| Formula | Space group | System | Method | Remark | Result | lab value |
|---|---|---|---|---|---|---|
| YPTe | Pnma | - | r²SCAN | - | E_hull 65 meV per atom; cohesive energy of the solid 4.56 eV atom⁻¹; density of states at the Fermi level 0.03 per eV per atom; unenhanced Sommerfeld coefficient γ 0.18 mJ/(mol K²); ρ 5.65 g/cm³; formation energy per atom including spin-orbit coupling -1.300 eV atom⁻¹ | - |
| Mg2MoNi9 | R3m | - | r²SCAN | - | E_hull 51 meV per atom; cohesive energy of the solid 4.29 eV atom⁻¹; density of states at the Fermi level 0.65 per eV per atom; unenhanced Sommerfeld coefficient γ 18.5 mJ/(mol K²); ρ 8.00 g/cm³ | - |
| Hf3Mn2Al | P4/mmm | - | r²SCAN | - | E_hull 114 meV per atom; cohesive energy of the solid 5.01 eV atom⁻¹; density of states at the Fermi level 0.51 per eV per atom; unenhanced Sommerfeld coefficient γ 7.26 mJ/(mol K²); ρ 11.17 g/cm³; formation energy per atom including spin-orbit coupling -0.165 eV atom⁻¹ | - |
| Ti2S | Pnnm | - | r²SCAN | - | constant-volume heat capacity at 50 K 5.7 J/(mol K); constant-volume heat capacity at 100 K 27.9 J/(mol K); constant-volume heat capacity at 200 K 55.5 J/(mol K); constant-volume heat capacity at 298 K 64.8 J/(mol K); constant-volume heat capacity at 600 K 72.3 J/(mol K); constant-volume heat capacity at 1000 K 73.8 J/(mol K) | - |
| Pd2PtB | Pmmn | - | r²SCAN | - | E_hull 22 meV per atom; cohesive energy of the solid 5.26 eV atom⁻¹; density of states at the Fermi level 0.36 per eV per atom; unenhanced Sommerfeld coefficient γ 3.40 mJ/(mol K²); ρ 13.1 g/cm³; formation energy per atom including spin-orbit coupling -0.229 eV atom⁻¹ | - |
| Ni3In7 | - | - | r²SCAN | - | reaction volume change ΔV/V_0 (elements → compound) -10.19 %; Δ_fH -176.1 kJ/mol; energy above the convex hull of competing phases -14.8 kJ/mol; elastic modulus (E) 129.400 GPa; bulk modulus 88.5 GPa; shear modulus of elasticity 51.5 GPa | - |
| Er2SiO4Se | Pbcm | - | r²SCAN | - | S_vib(50 K) 16.8 J/(mol K); S_vib(100 K) 53.6 J/(mol K); S_vib(200 K) 122.4 J/(mol K); S_vib(298 K) 176.8 J/(mol K); S_vib(600 K) 294.4 J/(mol K); S_vib(1000 K) 390.4 J/(mol K) | - |
| Ba2Cu3Zn | Fmmm | - | r²SCAN | - | E_hull 66 meV per atom; cohesive energy of the solid 2.90 eV atom⁻¹; density of states at the Fermi level 0.64 per eV per atom; unenhanced Sommerfeld coefficient γ 9.06 mJ/(mol K²); ρ 5.76 g/cm³ | - |
| Mn4CuGaC2 | P-6m2 | - | r²SCAN | - | E_hull 58 meV per atom; cohesive energy of the solid 4.43 eV atom⁻¹; density of states at the Fermi level 0.23 per eV per atom; unenhanced Sommerfeld coefficient γ 4.32 mJ/(mol K²); ρ 7.03 g/cm³ | - |
| Zr3PdCu2Al3 | P-62m | - | r²SCAN | - | E_hull 0.0 meV per atom; cohesive energy of the solid 5.03 eV atom⁻¹; density of states at the Fermi level 0.44 per eV per atom; unenhanced Sommerfeld coefficient γ 9.27 mJ/(mol K²); ρ 6.42 g/cm³ | - |
| CaZn11 | I4_1/amd | - | r²SCAN | - | E_hull 3 meV per atom; cohesive energy of the solid 1.72 eV atom⁻¹; density of states at the Fermi level 0.17 per eV per atom; unenhanced Sommerfeld coefficient γ 4.8 mJ/(mol K²); ρ 6.78 g/cm³ | - |
| IrNi5 | C2/m | +1.6% [001] uniaxial strain, lateral dimensions fixed | PBEsol+DMFT | - | Sommerfeld coefficient γ 45.438 mJ/(mol K²) | - |
| ZrMoO4 | C2/m | - | r²SCAN+U | - | S_vib(50 K) 5.4 J/(mol K); S_vib(100 K) 23.4 J/(mol K); S_vib(200 K) 68.4 J/(mol K); S_vib(298 K) 109.2 J/(mol K); S_vib(600 K) 199.2 J/(mol K); S_vib(1000 K) 272.4 J/(mol K) | - |
| VFe4AlSi2 | R-3m | - | r²SCAN | - | S_vib(50 K) 2.4 J/(mol K); S_vib(100 K) 20.0 J/(mol K); S_vib(200 K) 85.6 J/(mol K); S_vib(298 K) 145.6 J/(mol K); S_vib(600 K) 272.0 J/(mol K); S_vib(1000 K) 370.4 J/(mol K) | - |
| diamond (C) | - | - | r²SCAN | - | mean coefficient of linear thermal expansion at T = 300 K 1.035 ppm/°C; macroscopic Grüneisen parameter at 300 K 0.781; heat capacity C_p at 300 K 6.110 J/(mol K); S(298.15 K) 2.239 J/(mol K) | linear thermal expansion coefficient = 1 10⁻⁶/K (diamond, below 500 C), Grüneisen parameter = 1.1 (diamond, derived from expansion, compressibility and heat capacity), heat capacity = 6.25 J/(mol K) (diamond, 273 to 373 K), standard entropy = 2.377 J/(mol K) (diamond, 298 K) |
| Co4PtRh3 | R3m | - | PBEsol+DMFT | - | Sommerfeld coefficient γ 90.40 mJ/(mol K²) | - |
| Be | P63/mmc | - | r²SCAN | - | E_hull 0.0 meV per atom; cohesive energy of the solid 3.80 eV atom⁻¹; density of states at the Fermi level 0.06 per eV per atom; unenhanced Sommerfeld coefficient γ 0.13 mJ/(mol K²); ρ 1.89 g/cm³ | cohesive energy = 75 kcal/mol (298 K), Sommerfeld coefficient = 0.17 mJ/(mol K²) (from the heat capacity), density = 1.8 g/cm³ (fibre) |
| Ti4CO (110) surface | I4_1md | 9.9 Å thin film | PBEsol+DMFT | - | Sommerfeld coefficient γ 18.906 mJ/(mol K²) | - |
| Pb2CdRuO6 | P2_1/c | - | r²SCAN | - | E_hull 39 meV per atom; cohesive energy of the solid 4.18 eV atom⁻¹; density of states at the Fermi level 0.17 per eV per atom; unenhanced Sommerfeld coefficient γ 4.0 mJ/(mol K²); ρ 8.95 g/cm³; formation energy per atom including spin-orbit coupling -1.112 eV atom⁻¹ | - |
| Co2Pd2Ni3 | Cm | +3% shear, axes [010] and [100] | PBEsol+DMFT | doubtful: differences from other cells or methods may come from unequal k-meshes, smearings or other settings | Sommerfeld coefficient γ 234.85 mJ/(mol K²) | - |
| Ta2CrMn3 | R-3m | - | PBEsol+DMFT | - | Sommerfeld coefficient γ 45.960 mJ/(mol K²) | - |
| La6Zn2Ga | Fmmm | - | r²SCAN | - | E_hull 20 meV per atom; cohesive energy of the solid 3.57 eV atom⁻¹; density of states at the Fermi level 0.71 per eV per atom; unenhanced Sommerfeld coefficient γ 15.03 mJ/(mol K²); ρ 6.26 g/cm³ | - |
| RbAg3S2 | C2/m | - | r²SCAN | - | constant-volume heat capacity at 50 K 79.2 J/(mol K); constant-volume heat capacity at 100 K 115.8 J/(mol K); constant-volume heat capacity at 200 K 138.6 J/(mol K); constant-volume heat capacity at 298 K 144.0 J/(mol K); constant-volume heat capacity at 600 K 148.2 J/(mol K); constant-volume heat capacity at 1000 K 149.4 J/(mol K) | - |
| HfTiAu2 | C2/m | - | PBEsol+DMFT | - | Sommerfeld coefficient γ 27.020 mJ/(mol K²) | - |